DFT results

Fe(110) on In2O3(110) (bixbyite structure) by r2SCAN+rVV10 (remark: this method failed a lab check: a work of adhesion's change between two substrates) -> work of interfacial separation per unit area 2.30 J/m2, work of adhesion (limited to the metal's work of cohesion) 2.30 J/m2, contact angle 101 degrees
monoclinic MgV2O6 in C2/m, (001)-plane biaxial strain: +1.6% by PBEsol (remark: doubtful: this method may have relaxed the cell to another structure than the given one; without LO-TO splitting) -> highest optical phonon frequency at Γ 1000 cm⁻¹; vs measured: unstrained MgV2O6 (monoclinic brannerite-type, C2/m): highest zone-centre phonon 922 cm⁻¹ (powder, 300 K, Raman)
Mg3B7O13F boracite by r2SCAN -> Mg root mean square displacement (1D RMSD) at 0 K 0.051 Å, B root mean square displacement (1D RMSD) at 0 K 0.048 Å, O root mean square displacement (1D RMSD) at 0 K 0.048 Å, F root mean square displacement (1D RMSD) at 0 K 0.061 Å
tetragonal MgBi2 in P4/nmm by r2SCAN+rVV10 -> DOS at E_F 0.28 per eV per atom
trigonal Ge2As2Te5 in P-3m1, Au_Ge defect, substitution level 1/8 by r2SCAN+rVV10 -> substitution energy 0.17 eV
c-BN, H_i-Be_B by HSE06 -> total magnetic moment in charge state 0 0 μ_B, total magnetic moment in charge state -2 0 μ_B
orthorhombic Cu3NbSe2S2 in Cmm2 by r2SCAN (remark: signs depend on the cell's orientation) -> electronic contribution to the electro-optic coefficient r51 -1.00 pm/V, electronic contribution to the electro-optic coefficient r13 -0.97 pm/V, electronic contribution to the electro-optic coefficient r23 0.82 pm/V, electronic contribution to the electro-optic coefficient r42 0.82 pm/V, electronic contribution to the electro-optic coefficient r33 0.66 pm/V
triclinic MgCo5MnO12 in P1 by r2SCAN+U+rVV10 -> principal component of the electric field gradient at the magnesium site -0.83 ×10²¹ V/m², Mg-site field-gradient asymmetry parameter 0.15, absolute value of eQV_zz/h at the magnesium nucleus 4.00 MHz, highest zero-field quadrupole resonance frequency of the Mg nuclei 1.19 MHz, principal component of the electric field gradient at the manganese site 2.82 ×10²¹ V/m², Mn-site field-gradient asymmetry parameter 0.47
monoclinic BaWNF5 in P21 by HSE06 (remark: with spin-orbit coupling) -> decomposition energy ΔE_d (compound minus competing phases) 31 meV atom⁻¹
Rb7NaSi8 in Pa-3 by r2SCAN -> shortest Si–Si bond length 2.39 Å, nearest-neighbour Na–Si distance 2.93 Å, nearest-neighbour Rb–Si distance 3.51 Å
tetragonal BaLa2ZnS5 in I4/mcm, Cd_Zn defect, substitution level 1/4 by PBEsol -> computed largest gap near E_F 1.234 eV, computed occupied-unoccupied gap 1.234 eV
monoclinic Sc2CuZn2 in C2/m by r2SCAN -> average Bader charge of Sc 1.51 e, average Bader charge of Cu -1.14 e, average Bader charge of Zn -0.94 e
orthorhombic Rb2NiVS4 in Fddd by r2SCAN+rVV10 -> energy above the convex hull 0.0 meV atom⁻¹, atomization energy per atom 4.17 eV/atom, ρ 3.32 g cm⁻³
orthorhombic Sr3CaGe2 in Ibam by r2SCAN shifted to the HSE06 gap -> n_a(589 nm) 4.08, RI at 589 nm (along b) 4.50, index of refraction along c at a wavelength of 589 nm 3.55
tetragonal Ti2NbPd in P4/mmm by r2SCAN -> principal component of the electric field gradient at the titanium site 1.50 ×10²¹ V/m², Ti-site field-gradient asymmetry parameter 0.00, absolute value of eQV_zz/h at the titanium nucleus 8.97 MHz, highest zero-field quadrupole resonance frequency of the Ti nuclei 1.92 MHz, principal component of the electric field gradient at the niobium site 8.43 ×10²¹ V/m², Nb-site field-gradient asymmetry parameter 0.00
orthorhombic Al2ZrO5 in Pmmn by r2SCAN, quasi-harmonic to first order -> average Grüneisen parameter at 300 K (r2SCAN) 1.36